Computed values

## Pca2<sub>1</sub> HfO<sub>2</sub>(110)/F-43m NbFeSb(110) heterointerface
r2SCAN+rVV10 with HSE06 band edges results
valence offset (film less substrate): -3.48 eV
conduction offset (film less substrate): 1.31 eV

## orthorhombic YBiSn<sub>2</sub>O<sub>7</sub> (Imma)
r²SCAN results
mean electron mass: 0.52 m_e

## Sr2AgAuO4 (C2/m), +0.5% biaxial strain in the (100) plane
TASK results
calculated band gap: 1.2 eV

## rhombohedral Ba<sub>2</sub>MgB<sub>6</sub>O<sub>12</sub> (R-3), absolute temperature 600 K
r²SCAN results
frequency below which heat is carried (50%): 57 cm-1

## tetragonal NbCrN (P4/nmm)
LAK results
density of states within about 0.2 eV of the Fermi level: 0.365 states/eV per atom

## orthorhombic Sr<sub>3</sub>Tl<sub>5</sub> (Cmcm)
r²SCAN results
mean Bader charge (Sr): 1.35 e
mean Bader charge (Tl): -0.81 e

## orthorhombic C<sub>3</sub>S<sub>2</sub> (Cmce)
r2SCAN+D3(BJ) results
remark: doubtful
hole mass (harmonic mean over directions): 0.879 m_e

## monoclinic RbTlSiSe<sub>2</sub>S (C2/m)
r2SCAN+rVV10 results
mean Bader charge (Rb): 0.82 e
mean Bader charge (Tl): 0.55 e
mean Bader charge (Si): 2.44 e
mean Bader charge (Se): -1.20 e
mean Bader charge (S): -1.42 e

## cubic Ba<sub>2</sub>TiSnO<sub>6</sub> (Fm-3m), conduction-band electrons
HSE06 + spin-orbit coupling results
Seebeck coefficient at 600 K (doping 1e+18 per cm³): -678 μV/K
Seebeck coefficient at 600 K (doping 1e+19 per cm³): -481 μV/K
Seebeck coefficient at 600 K (doping 1e+20 per cm³): -302 μV/K

## AgGeTeO6 (C2/c)
r2SCAN and HSE06 results
highest polar longitudinal frequency: 732 cm-1

## orthorhombic Be<sub>2</sub>PN<sub>3</sub> (Imm2)
HSE results
calculated band gap: 4.1 eV

## tetragonal SrCaSe<sub>2</sub> (P4/nmm), point defect Se<sub>i</sub>, Δμ at the growth limit of lowest defect ΔH<sub>f</sub>
r2SCAN+rVV10 with HSE06 band edges results
formation energy with Fermi level in mid gap: 1.35 eV

## monoclinic Sc<sub>2</sub>SiGeO<sub>7</sub> (Cm), under biaxial strain of -1.5% in the (001) plane
r²SCAN results
longest distance from Ge to its first shell of neighbours: 1.746 Å
strain normal to the (001) plane: 1.507 %

## C14H18O6 (P-1)
HSE results
calculated band gap: 4.2 eV

## monoclinic Rb<sub>2</sub>KAgF<sub>5</sub> (C2/m)
r2SCAN shifted to the HSE06 gap results
refractive index at 589 nm (perpendicular to the bc plane): 1.53
refractive index at 589 nm (along b): 1.54
refractive index at 589 nm (along c): 3.30

## tetragonal CaCdO<sub>2</sub> (P4/nmm), 2/2 superlattice
r²SCAN results
calculated band gap: 1.7 eV
observed: Cd0.5Ca0.5O (alloy, Fm-3m): optical gap 2.83 eV